Simulation summary

Formula & Space group & System & experiment & Method & Remark & Highest zone-center phonon [cm⁻¹] \\
\hline
Ta₃B₂ & P4/mbm & - & - & PBEsol & without LO-TO splitting & 623 \\
ZnHfO3 & Amm2 & - & - & HSE06 & doubtful: two programs disagree under PBEsol; without LO-TO splitting & 800 \\
CaBiGaB₂O₇ & Cmm2 & - & - & r2SCAN & without LO-TO splitting & 1094 \\
CaCu₂SiSe₄ & I-42m & fixed CaCu₂SiS₄ cell & - & r²SCAN+D4 & without LO-TO splitting & 492 \\
RbLaSnBr₆ & P312 & - & - & r2SCAN & without LO-TO splitting & 164 \\
Sc₃LiAl₂ & P4/mmm & - & - & vdW-DF3-opt1 & without LO-TO splitting & 342 \\
zinc-blende mercury telluride & - & biaxially strained by -4.5% in the (001) plane, cell otherwise fixed & HgTe (zinc blende, F-43m): highest zone-centre phonon = 116 cm⁻¹ (film, 1.5 K, resonant Raman scattering) & MACE-MPA-0 (machine-learned potential) & without LO-TO splitting & 123 \\
Ta₅Pt & Cmmm & - & - & HSEsol & without LO-TO splitting & 194 \\
MnHC₂O₃ & P2₁/c & - & - & r2SCAN & without LO-TO splitting & 3623 \\
CsMo3Br3Cl4 & P-31c & - & - & r²SCAN+U+rVV10 & without LO-TO splitting & 369 \\
WInO₄ & P2₁/c & uniaxial strain ∥ [100]: -3.6% & - & PBEsol & without LO-TO splitting & 768 \\
BaCa₂MgTe₄ & Cmcm & - & - & r²SCAN+rVV10 & has imaginary modes; without LO-TO splitting & 289 \\